Calculated properties

Q: What does r²SCAN give for Mg2Cu6Ga5 (space group Pm-3, No. 200)?
A: The shear modulus is 53.7 GPa, the Young's modulus is 138 GPa, the Poisson ratio is 0.29, the density is 7.03 g/cm³, the hydrostatic bulk modulus is 108 GPa and the universal anisotropy index is 0.00.

Task: estimate the a calculation of effective masses (r2SCAN on HSE06's structure, without spin-orbit coupling) result for LiZn2BS4 (space group Pmc21, No. 26).
Answer: distance from the electrons' edge to the other spin's 0.00 eV, electrons' distance to the next band at their edge 0.04 eV, holes' least distance to the next band, among the states near their edge 0.00 eV, hole mass in the lightest direction 0.69 mₑ, hole mass in the heaviest direction 1.96 mₑ and distance from the holes' edge to the other spin's 0.00 eV

Task: estimate the r²SCAN result for Ba2Gd(BO3)2Cl (space group P21/m, No. 11).
Answer: distance to the next valence band of its spin 0.04 eV

Task: estimate the r2SCAN + SOC result for valence-band holes in orthorhombic perovskite YInO3.
Answer: Seebeck coefficient at 600 K (doping 1e+18 per cm³) 675 μV/K, Seebeck coefficient at 600 K (doping 1e+19 per cm³) 478 μV/K, Seebeck coefficient at 600 K (doping 1e+20 per cm³) 288 μV/K and Seebeck coefficient at 600 K (doping 1e+21 per cm³) 144 μV/K

Task: estimate the r²SCAN result for NbCrB (space group Pnma, No. 62).
Answer: mean Bader charge (Nb) 1.12 e, mean Bader charge (Cr) 0.33 e and mean Bader charge (B) -1.45 e

Q: What does r²SCAN give for Sr4In5Ge2 (space group P2/m, No. 10)?
A: The elastic constant (C44) is 23.8 GPa, the elastic constant (C55) is 13.8 GPa, the elastic constant (C66) is 24.0 GPa, the elastic constant (C15) is 2.0 GPa, the elastic constant (C25) is -1.0 GPa and the elastic constant (C35) is -2.8 GPa.

Task: estimate the r2SCAN+U result for CuSe2O5 (space group P21/c, No. 14).
Answer: energy above hull 0.0 meV/atom and density 4.48 g/cm³

Task: estimate the HSE06 + SOC result for free carriers (electrons) in Ta2Mo2O11 (space group R-3m, No. 166).
Answer: Seebeck coefficient at 900 K (doping 1e+18 per cm³) -639 μV/K, Seebeck coefficient at 900 K (doping 1e+19 per cm³) -442 μV/K, Seebeck coefficient at 900 K (doping 1e+20 per cm³) -254 μV/K and Seebeck coefficient at 900 K (doping 1e+21 per cm³) -119 μV/K

Q: What does r²SCAN give for Na5Sn2 (space group R-3m, No. 166)?
A: The energy of formation is -0.24 eV/atom.

Task: estimate the r²SCAN result for CaMg2Se3 (space group Immm, No. 71).
Answer: energy above hull 38 meV/atom, cohesive energy 3.90 eV/atom and density 4.02 g/cm³

Task: estimate the r²SCAN result for SrGaGe (11-28) (space group P63/mmc, No. 194).
Answer: work function 3.47 eV

Q: What does r2SCAN+rVV10 give for Rb6HgS4 (space group P63mc)?
A: The calculated least direct gap is 1.89 eV and the calculated band gap with spin-orbit coupling is 1.87 eV.

Task: estimate the a dielectric-dependent hybrid + SOC result for β-AlGaO3/β-Al0.75Ga1.25O3 on β-AlGaO3(−201).
Answer: electron barrier from the first layer into the second -0.267 eV, calculated first layer's gap 6.335 eV and calculated second layer's gap 5.993 eV

Task: estimate the r²SCAN result for FePd3In (space group Cmmm, No. 65).
Answer: energy of formation -0.36 eV/atom

Q: What does r2SCAN with HSE06 band edges give for the Ga self-interstitial in La3GaO6 (space group Cmc21, No. 36) (remark: further charges may be stable)?
A: The zero phonon line (hole capture at charge +1) is 2.75 eV, the relaxation energy (hole capture at charge +1) is 1.21 eV, the mean phonon energy (hole capture at charge +1) is 50 meV, the lower bound on the Huang Rhys factor (hole capture at charge +1) is 24.1, the classical barrier to nonradiative capture (hole capture at charge +1) is 0.49 eV and the emission peak if radiative (hole capture at charge +1) is 1.54 eV.

Q: What does r2SCAN+U give for MgMn3TiO8 (space group Cm, No. 8)?
A: The net moment is 0.00 μB/atom.

Task: estimate the r²SCAN result for Mg4InGa5 (space group P4/mmm, No. 123).
Answer: absorption of a small sphere in water (400 to 700 nm) 5.9 μm²/μm³ and absorption of a small sphere in water (700 to 1350 nm) 1.3 μm²/μm³

Task: estimate the HSE06 + SOC result for valence-band holes in NaNbS2 (space group P63/mmc, No. 194).
Answer: highest power factor over relaxation time (600 K) 21 ×10¹⁰ W/(m K² s) and highest power factor over relaxation time (900 K) 39 ×10¹⁰ W/(m K² s)

Task: estimate the r2SCAN+rVV10 result for HfN(001) (rock salt type) covered by Co(0001).
Answer: work of separation 3.35 J/m², work of adhesion (at most twice the metal's surface energy) 3.35 J/m², contact angle 72 degrees and spacing 2.20 Å

Task: estimate the r²SCAN result for Ti2FeCoSb2 (space group R3m, No. 160).
Answer: calculated band gap 0.00 eV

Task: estimate the r²SCAN result for IrHgIn3 (space group Pm-3m).
Answer: reflectance (450 nm) 55 %, reflectance (550 nm) 50 %, reflectance (633 nm) 44 % and reflectance (650 nm) 44 %

Q: What does r²SCAN give for CaFeRhC2 (space group I-4m2, No. 119)?
A: The calculated band gap is 0.00 eV.

Q: What does r2SCAN+rVV10 give for PrYCl3 (space group C2/m)?
A: The electron mass (along b) is 1.0 m_e, the electron mass (at 5° from c) is 1.8 m_e and the electron mass (at 5° from the normal to the bc plane) is 11 m_e.

Q: What does r2SCAN+U give for kanonaite (MnAlSiO5)?
A: The shear modulus is 75.3 GPa, the Young's modulus is 191 GPa, the Poisson ratio is 0.27, the density is 3.43 g/cm³, the hydrostatic bulk modulus is 132 GPa and the universal anisotropy index is 0.41.

Q: What does r²SCAN give for ZnBeSe2 (space group Cm, No. 8)?
A: The energy above hull is 19 meV/atom, the cohesive energy is 3.46 eV/atom and the density is 4.87 g/cm³.

Q: What does r²SCAN give for B4C (space group Cm, No. 8)?
A: The bulk over shear modulus is 1.16, the longitudinal sound speed is 14.4 km/s, the transverse sound speed is 9.14 km/s, the mean sound speed is 10.0 km/s, the Debye temperature is 1548 K and the minimum lattice thermal conductivity is 4.9 W/(m K).
In experiments on B4C (R-3m), the transverse speed of sound is 8.897 km/s (polycrystal, ultrasonic). In experiments on B4C (rhombohedral, R-3m), the longitudinal speed of sound is 13800 m/s (300 K, nominally B4C) and the Debye temperature is 1300 K.

Q: What does Boltzmann equation in the hybrid HSE06+D3 give for ReSeS (space group P-1, No. 2) (temperature: 300)?
A: The mean lattice thermal conductivity at 300 K by the Boltzmann equation in HSE06 is 32.12 W/(m K), the mean width of the phonons, as a share of their frequency, at 300 K by the Boltzmann equation in HSE06 is 0.30 % and the share of the lattice thermal conductivity that is tunnelling between modes at 300 K by the Boltzmann equation in HSE06 is 0.00 %.

Task: estimate the GGA-PBEsol result for Heusler GdPd2In (110) (9.5 Å thick).
Answer: work function 3.38 eV

Task: estimate the HSE06 + SOC result for free carriers (electrons) in Zn(HSO4)2 (space group P21/c, No. 14).
Answer: Seebeck coefficient at 600 K (doping 1e+18 per cm³) -505 μV/K, Seebeck coefficient at 600 K (doping 1e+19 per cm³) -309 μV/K and Seebeck coefficient at 600 K (doping 1e+20 per cm³) -132 μV/K

Task: estimate the HSE result for a Re dopant on a vanadium site in CV2 (space group P-3m1, No. 164) (1/18 substitution).
Answer: substitution energy 0.67 eV

Q: What does r²SCAN give for Ho2Ti2O7 (space group Fd-3m, No. 227)?
A: The electronic permittivity is 5.41, the refractive index is 2.33, the birefringence is 0.000, the reflectance below the gap is 0.159 and the electronic polarisability is 18.1 Å³ per formula unit.

Task: estimate the r2SCAN+rVV10 result for C4H6N3NaO6 (space group P21/c, No. 14).
Answer: electron density of states mass 7.5 m_e, effective density of conduction states at 300 K 5.1e+20 per cm³, distance to the next conduction band 0.00 eV, hole mass 27 m_e, hole density of states mass 14 m_e and effective density of valence states at 300 K 1.3e+21 per cm³